First-principles data

compound, space group, system, functional, result, experiment
perovskite KNiF3, "Pm-3m, No. 221", -, r2SCAN+rVV10, bulk modulus 94 GPa, bulk modulus = 85.1 GPa (adiabatic)
Hf(SO4)2, "Pnma, No. 62", -, r2SCAN shifted to the HSE06 gap, onset of direct absorption at 1 per μm 6.29 eV; calculated onset above band gap 0.06 eV; onset of direct absorption at 10 per μm 6.60 eV; direct absorption at 589 nm 0.00 per μm; efficiency of an ideal solar cell 0.5 μm thick by direct absorption 0.0 %, -
MoB3As5, "P3m1, No. 156", "temperature: 300, mass of: Mo, mass: 184.0", "Boltzmann equation in r2SCAN, with Mo's mass set to 184", "mean lattice thermal conductivity at 300 K by the Boltzmann equation in r2SCAN, with one element's mass changed 78.64 W/(m K); lattice thermal conductivity in its best direction at 300 K by the Boltzmann equation in r2SCAN, with one element's mass changed 104.58 W/(m K); lattice thermal conductivity in its worst direction at 300 K by the Boltzmann equation in r2SCAN, with one element's mass changed 26.75 W/(m K); ratio of the best direction's lattice thermal conductivity to the worst's at 300 K by the Boltzmann equation in r2SCAN, with one element's mass changed 3.91; mean lattice thermal conductivity with one isotope of each element at 300 K by the Boltzmann equation in r2SCAN, with one element's mass changed 85.33 W/(m K); mean width of the phonons, as a share of their frequency, at 300 K by the Boltzmann equation in r2SCAN, with one element's mass changed 0.10 %", -
Ru4Rh5, "I4/mmm, No. 139", -, hybrid DFT (HSE06), density of states within about 0.2 eV of the Fermi level 0.714 states/eV per atom, -
ordered W0.75Mo0.25S2, "P-6m2, No. 187", "W 4f level, reference: tungsten, in space group 229", DFT (r2SCAN), binding energy from the valence band top 32.24 eV; binding energy shift 0.84 eV; initial state part of the shift 0.58 eV; screening part of the shift 0.26 eV, -
AgZn5Al4, "C2/m, No. 12", -, DFT (r2SCAN), interband ε2 (3 eV) 13; interband ε2 (5 eV) 2.0, -
Rh5Pt, "P-62m, No. 189", at the lattice parameters of Pd5Pt, r2SCAN-L, calculated band gap 0.00 eV, -
SrZn5, P6/mmm, on the lattice of SrPt5, DFT (r2SCAN), lowest optical phonon at the zone centre (negative if imaginary) 87.33 cm⁻¹, -